Calculated properties

With HSE06, we obtain for Rb3 Se4 V1 (space group I-43m, no. 217) a calculated least direct gap of 2.11 eV.
Calculations on B1 Na1 O2 (space group P2_1/c, no. 14) with HSE06 yield a calculated least direct gap of 6.41 eV.
Calculations on Rb1 Sn1 Te4 Tl3 (space group P-43n, no. 218) with HSE06 yield a calculated least direct gap of 1.34 eV.
With HSE06, we obtain for Br2 Cd1 Se1 Sn1 (space group Pnma, no. 62) a calculated least direct gap of 2.14 eV.
With HSE06, we obtain for Cl2 H1 Sc1 (space group P6_3/mmc, no. 194) a calculated least direct gap of 4.20 eV.
With r²SCAN, we obtain for Ba2 O6 Te1 Th1 (space group R-3, no. 148) a calculated least direct gap of 2.66 eV.
With r²SCAN, we obtain for Na3GdBr6 (space group R-3) a calculated least direct gap of 3.57 eV.
With HSE06, we obtain for cubic perovskite RbCaF3 a calculated least direct gap of 8.82 eV. When it is measured, the band gap is 10.9 eV.
With HSE06, we obtain for Ag2 K4 Te1 (space group R-3m, no. 166) a calculated least direct gap of 1.69 eV, a density of 2.68 g/cm³ and an energy above competing phases of 144 meV/atom.
Calculations on Cd2 Cl6 Sr1 (space group P-31m, no. 162) with HSE06 yield a calculated least direct gap of 5.54 eV.
Calculations on In3 Nb1 Te4 (space group I-43m, no. 217) with HSE06 yield a calculated least direct gap of 1.50 eV, a density of 5.57 g/cm³ and an energy above competing phases of 219 meV/atom.
With HSE06, we obtain for Cr1 P2 S6 V1 (space group C2, no. 5) a calculated least direct gap of 2.23 eV.
Calculations on Br2 Nb1 Se2 (space group P-1, no. 2) with HSE06+D3 yield a calculated least direct gap of 1.84 eV, a density of 5.57 g/cm³ and an energy above competing phases of -33 meV/atom.
Calculations on H6 K2 Pd1 (space group Fm-3m, no. 225) with HSE06 yield a calculated least direct gap of 4.50 eV.
With HSE06, we obtain for AgSn3SbTe5 (space group R3m) a calculated least direct gap of 0.35 eV.
With HSE06, we obtain for Bi3 Cl2 F1 Te3 (space group P31m, no. 157) a calculated least direct gap of 1.94 eV and a calculated band gap with spin-orbit coupling of 0.95 eV.
With r²SCAN, we obtain for Br2 Cl2 Cu3 Rb1 (space group C2, no. 5) a calculated least direct gap of 2.35 eV.
With HSE06, we obtain for beta-Ag3VO4 a calculated least direct gap of 2.36 eV.
With HSE06, we obtain for La1 O2 Tl1 (space group R-3m, no. 166) a calculated least direct gap of 2.76 eV, a calculated band gap with spin-orbit coupling of 2.63 eV, a density of 8.04 g/cm³ and an energy above competing phases of 129 meV/atom.
With HSE06, we obtain for B1 N1 (space group Amm2, no. 38) a calculated least direct gap of 1.90 eV. When B1 N1 (hexagonal (h-B1 N1), P63/mmc) is measured, the smallest direct gap is 6.4 eV (film, 300 K, photocurrent spectroscopy).
Calculations on Bi1 F1 O1 (space group P-62m, no. 189) with HSE06 yield a calculated least direct gap of 2.05 eV. As measured, Bi1 F1 O1 (P4/nmm) has a band gap of 3.6 eV (direct).
With HSE06, we obtain for Cl4 Cs2 Yb1 (space group I4/mmm, no. 139) a calculated least direct gap of 2.83 eV.
Calculations on I6 Pt1 Ra1 (space group F-43m, no. 216) with HSE06 yield a calculated least direct gap of 0.85 eV.
With HSE06, we obtain for InTeI (space group P3m1) a calculated least direct gap of 1.80 eV.
With HSE06, we obtain for γ-InSe a calculated least direct gap of 1.15 eV. In the lab, InSe (R3m) shows a smallest direct gap of 1.35 eV (rhombohedral).
Calculations on La1 Te6 Tl9 (space group I4/m, no. 87) with HSE06 yield a calculated least direct gap of 1.11 eV.
With HSEsol, we obtain for Ra2SnBr3Cl3 (space group Pnma) a calculated least direct gap of 4.51 eV, a density of 5.43 g/cm³ and an energy above competing phases of 19 meV/atom.
Calculations on Ag1 Au1 Cl2 I2 (space group C2/c, no. 15) with HSE06 yield a calculated least direct gap of 1.73 eV.
Calculations on SrGeO3 (space group R-3) with HSE06 yield a calculated least direct gap of 5.73 eV, a density of 5.44 g/cm³ and an energy above competing phases of 184 meV/atom. In the lab, SrGeO3 (cubic perovskite, Pm-3m) shows a smallest direct gap of 3.5 eV. In the lab, SrGeO3 (triclinic, P-1) shows a density of 4.47 g/cm³ (direct density measurement).
Calculations on O3 Pb2 (space group P2_1/c, no. 14) with HSE06 yield a calculated least direct gap of 2.17 eV.
Calculations on Au1 Ga1 Zr1 (space group F-43m, no. 216) with HSE06 yield a calculated least direct gap of 1.01 eV and a density of 9.70 g/cm³.
Calculations on Ba3 Cu1 O5 Sr1 (space group Pmmn, no. 59) with r²SCAN yield a calculated least direct gap of 1.08 eV.